Compound  Space group  Case  Theory  Remark  Result  measured
B20 RuGe  -  holes  HSE06 + SOC  -  maximum S²σ/τ at 300 K 16 ×10¹⁰ W/(m K² s); maximum S²σ/τ at 600 K 38 ×10¹⁰ W/(m K² s); maximum S²σ/τ at 900 K 54 ×10¹⁰ W/(m K² s)  -
Al3 La4 O10  I4/mmm  -  DFT (r2SCAN)  -  percentage change in lattice constant a for a volume change of 1% 0.34; percentage lattice strain Δc/c at 1% volume dilatation 0.33  -
C14H16N2O8Zn  P-1  -  r²SCAN+rVV10  -  C 2p PDOS per atom integrated over occupied states 2.6; C 2p-band center vs. VBM (occupied states) -5.32 eV; O 2p PDOS per atom integrated over occupied states 4.8; O 2p-band center vs. VBM (occupied states) -3.48 eV  -
Be2 Cu1 Ir1  Fm-3m  -  DFT (r2SCAN)  -  mean atomic volume 10.2 Å^3/atom  -
RbAsO2  Pbcm  -  DFT (r2SCAN)  -  electron band mass 2.70 m0  -
LaMgAgZn  F-43m  -  DFT (r2SCAN)  -  mean Bader charge on lanthanum atoms 1.28 e; mean Bader charge on magnesium atoms 1.37 e; mean Bader charge on silver atoms -1.46 e; mean Bader charge on zinc atoms -1.19 e  -
C1 Si1  P-6m2  +1% uniaxial strain along [11-20]  DFT-LDA  -  mean atomic volume 13.2 Å^3/atom  unstrained C1 Si1 (24-layer polytype, R3m): volume 10.37 Å³/atom (diffraction)
KNaSi2O5  P21/c  -  DFT (r2SCAN)  -  enthalpy of formation -2.74 eV per atom  -
In1 Tl1 Zr2  P4/mmm  -  DFT (r2SCAN)  -  density 9.38 g/cm3; energy above the lowest-energy combination of other phases 7 meV atom⁻¹; atomisation energy per atom 4.26 eV per atom; total density of states (TDOS) at E_F 0.58 per eV per atom  -
Ge1 Se1 U1  I4/mmm  -  DFT (r2SCAN)  -  imaginary part of the interband dielectric function at 0.5 eV 23; imaginary part of the interband dielectric function at 0.75 eV 22; imaginary part of the interband dielectric function at 1 eV 46; imaginary part of the interband dielectric function at 1.25 eV 27; imaginary part of the interband dielectric function at 1.5 eV 16; imaginary part of the interband dielectric function at 2 eV 12  -
As1 Ba2 Bi1 Zn1  P2_1/m  -  r²SCAN + SOC  The undoped crystal's own electrons and holes change the coefficient by 10 μV/K or more up to 10¹⁸ per cm³ at 600 K and up to 10¹⁹ at 900 K, and the second set's often at heavier doping and lower temperature too. Those values hang on the gap, and on giving electrons and holes the same relaxation time. r2SCAN usually makes a gap too narrow. HSE06 gives these bands a gap of 0.57 eV  Seebeck coefficient S of the undoped material at 300 K 283 uV/K; Seebeck coefficient S of the undoped material at 600 K 138 uV/K; Seebeck coefficient S of the undoped material at 900 K 85 uV/K  -
Ge1 Mn1  P6_3/mmc  -  DFT (r2SCAN)  -  maximum local magnetic moment 3.31 μ_B; magnetization 1.10 T; abs(P(E_F)) 25 %; energy change from FM to the most stable non-FM ordering 26 meV per magnetic atom  Ge1 Mn1 (B20, P213): ordered moment 1.81 μB (for Mn, neutron powder diffraction); Ge1 Mn1 (cubic B20 (FeSi type), P213): saturation moment per atom 1 μB (ceramic, high-field magnetisation)